First-principles data

* AlNTi2 (P63/mmc), -2.4% biaxial strain in the (0001) plane: revPBE calculated electronic band gap 0.00 eV; vs observed: unstrained AlNTi2 (MAX phase, P63/mmc): band gap 0 eV (a metal, no gap)
* F4MnPd (I41md): r2SCAN+U highest magnetic moment on any atom 4.24 Bohr magnetons, spontaneous magnetization 0.00 T, energy by which FM order is favored over the best competing order -69 meV per magnetic atom
* Al4As5Tl (I-4): r2SCAN+rVV10 heat of formation -0.46 eV/atom
* BaGa2Se4 (Cccm): r2SCAN+rVV10 heat of formation -1.27 eV/atom
* HfS3SeSn (Cm), two-dimensional structure, 1 layer: PBE+D3(BJ) cleaving energy 0.34 J/m^2
* α-CrHO2 (R-3m): r2SCAN+rVV10 crystal density 4.21 g/cc, cohesive energy 4.90 eV/atom; vs observed: CrHO2 (bracewellite, Pnma): density 4.286 g/cm³ (calculated from X-ray cell)
* InAuCuSn (P3m1): r²SCAN heat of formation -0.14 eV/atom
* β-O3Te: HSE06 calculated electronic band gap 3.02 eV; vs observed: optical gap 3.1 eV (at an unstated temperature, by diffuse reflectance)
* delafossite AgLuO2: HSE06 calculated direct band gap 4.37 eV, crystal density 8.26 g/cc, decomposition energy ΔEd (compound minus competing phases) -14 meV atom⁻¹
* Ga3SiTeZr (P4/nmm): r²SCAN V/N 20.5 Å3/atom
* RhPtGe (Pnma): r²SCAN total magnetic moment per atom 0.00 μB per atom
* CNTaV (P-6m2): PBEsol cell length a 3.522 Å, cell parameter along the c axis 4.241 Å, crystal density 9.401 g/cc, avg. NN distance rNN 2.033 Å